Q: What does r2SCAN+rVV10 give for KVBrCl6 in C2?
A: The E_hull is 56 meV per atom, the crystal binding energy relative to isolated atoms is 3.03 eV per atom and the theoretical density is 2.45 g/cm^3.

Q: What does r2SCAN+rVV10 give for orthorhombic In3S2Sc3Se4 in Cmcm, #63?
A: The magnetic moment per atom is 0.00 μ_B/atom.

Task: estimate the HSE06 hybrid DFT result for monoclinic AlAs3NSb3 in Cm, #8 (remark: doubtful: it relaxed to a cell whose proportions differ from the given one's by over 8%).
Answer: min. optical phonon freq. at Γ (imag. as negative) 29.46 1/cm

Task: estimate the r2SCAN meta-GGA result for tetragonal CuGa2Ru in P4/mmm, #123.
Answer: small-sphere absorption in water over the 400–700 nm range 14 μm²/μm³ and small-sphere absorption in water over the 700–1350 nm range 5.5 μm²/μm³

Q: What does r2SCAN+rVV10 with HSE06 band edges give for an orthorhombic RuB2(001) contact on monoclinic ZrO2(110) (remark: this method failed a lab check: a barrier's change between two metals on one substrate)?
A: The Schottky barrier to the conduction band is 1.89 eV and the Schottky barrier to the valence band is 3.32 eV.

Task: estimate the r2SCAN meta-GGA result for Ca2Zn2Ga in Immm.
Answer: small-sphere absorption in water over the 400–700 nm range 20 μm²/μm³ and small-sphere absorption in water over the 700–1350 nm range 4.9 μm²/μm³

Task: estimate the r2SCAN+U result for rhombohedral CaCl6Na2V in R3, #146.
Answer: E_hull 27 meV per atom and theoretical density 2.40 g/cm^3

Task: estimate the r2SCAN meta-GGA result for orthorhombic Bi2CuPd5 in Pmma, #51.
Answer: rigidity modulus 18 GPa and Young's modulus 51 GPa

Task: estimate the r2SCAN and HSE06 result for monoclinic AgBaF6Zn in C2, #5.
Answer: effective e_33 along the optimum direction 0.50 C/m² and unsigned hydrostatic piezo coefficient d_h 3.8 pC/N

Task: estimate the r2SCAN+rVV10 result for triclinic C18H20N4NiO6 in P-1, #2.
Answer: stiffness matrix element C24 -2.2 GPa, stiffness matrix element C25 1.8 GPa, stiffness matrix element C26 10.6 GPa, stiffness matrix element C34 -7.9 GPa, stiffness matrix element C35 -3.7 GPa and stiffness matrix element C36 -5.6 GPa

Q: What does r2SCAN+D3(BJ) give for LaCuS2 in P3m1?
A: The average volume per atom is 22.3 A^3/atom.
In experiments on LaCuS2 (P21/c), the volume is 20.70 Å³/atom (diffraction).

Task: estimate the r2SCAN meta-GGA result for tetragonal CuOScTe in P4/nmm, #129.
Answer: centre of the most intense infrared absorption band 360 1/cm, integrated molar absorption coefficient of the strongest IR band 2124 km/mol, ΣI_IR 3956 km/mol and highest polar longitudinal optical phonon frequency 566 1/cm

Q: What does r2SCAN meta-GGA give for the (112) surface of ZnB2O4 in I-4?
A: The specific surface energy is 1.25 J m-2.

Q: What does r2SCAN with HSE06 band edges give for the crystalline TiZr–HfO2 interface (remark: a learned potential made the glass; doubtful)?
A: The Schottky barrier to the valence band is 4.404 eV.

Task: estimate the r2SCAN+rVV10 shifted to the HSE06 gap result for InGa2Br8 in C2/m.
Answer: computed onset energy in excess of the band gap E_g 0.08 eV, E_onset (direct absorption, α = 10/μm) 0.97 eV, absorption coefficient at 589 nm from direct transitions 0.00 per μm and ideal solar conversion efficiency of a 0.5 micron thick PV cell without phonon-assisted absorption 9.2 %

Q: What does r2SCAN meta-GGA give for a Mo(In)-V(In) pair in bixbyite In2O3 in Ia-3, #206 (remark: the host may rearrange around Mo_In–v_In(+3))?
A: The metastable (3+/2+) thermodynamic transition level above the valence band edge is 0.58 eV.

Q: What does r2SCAN meta-GGA give for amorphous AlSmO3 on Si (remark: a learned potential made the glass; this method failed its lab check)?
A: The insulator density is 5.323 g/cm^3 and the optical dielectric constant of the insulator is 3.332.

Task: estimate the r2SCAN+U result for K2NpTaO6 in Fm-3m.
Answer: tantalum 5d occupation number per atom 2.3, tantalum 5d band centre (filled states only, valence band top at zero) -4.48 eV, oxygen 2p occupation number per atom 4.8 and oxygen 2p band centre (filled states only, valence band top at zero) -3.07 eV

Q: What does r2SCAN meta-GGA give for orthorhombic Al2CaPt in Cmcm, #63?
A: The stiffness matrix element C44 is 38.3 GPa, the stiffness matrix element C55 is 78.4 GPa and the stiffness matrix element C66 is 38.8 GPa.

Task: estimate the r2SCAN meta-GGA result for orthorhombic RuSiTa in Pnma, #62.
Answer: rigidity modulus 118 GPa, Young's modulus 307 GPa, Poisson coefficient 0.30, theoretical density 11.8 g/cm^3, modulus of hydrostatic compression 259 GPa and universal elastic anisotropy (A_U) 0.19

Task: estimate the r2SCAN meta-GGA result for monoclinic GeInNi2 in P21/m, #11 (remark: metallic, and in good metals electrons carry most of the heat).
Answer: bulk-to-shear modulus ratio 2.54, longitudinal sound velocity 4.76 km s⁻¹, sound velocity v_T (shear mode) 2.42 km s⁻¹, Debye sound velocity v_D 2.71 km s⁻¹, Debye temperature (Θ_D) 326 K and minimum phonon thermal conductivity 0.87 W/(m·K)

Q: What does r2SCAN meta-GGA give for trigonal AgF6MgRu in P-31c, #163?
A: The electron effective mass in the ab plane is 21 m_e.

Task: estimate the PBEsol+DMFT at 600 K with a fixed double counting, paramagnetic result for orthorhombic AlCFe2Y in Cmcm, #63 (double counting: fixed, bands: pbesol, kelvin: 600).
Answer: DMFT bandgap E_g in the PM phase 0.0 eV, mass enhancement m*/m from DFT+DMFT 2.70, Sommerfeld coefficient γ per formula unit from DMFT 67.3 mJ/(mol K²), largest long-time local moment (z component, paramagnetic DMFT) 0.90 μ_B and largest unscreened (instantaneous) local moment along one axis within DMFT 1.93 μ_B

Q: What does r2SCAN with HSE06 band edges give for O(i) in α-PbO2-type O2Sn (under the most favorable growth conditions for the defect)?
A: The ΔH_f (E_F = E_VBM + E_g/2) is 4.01 eV.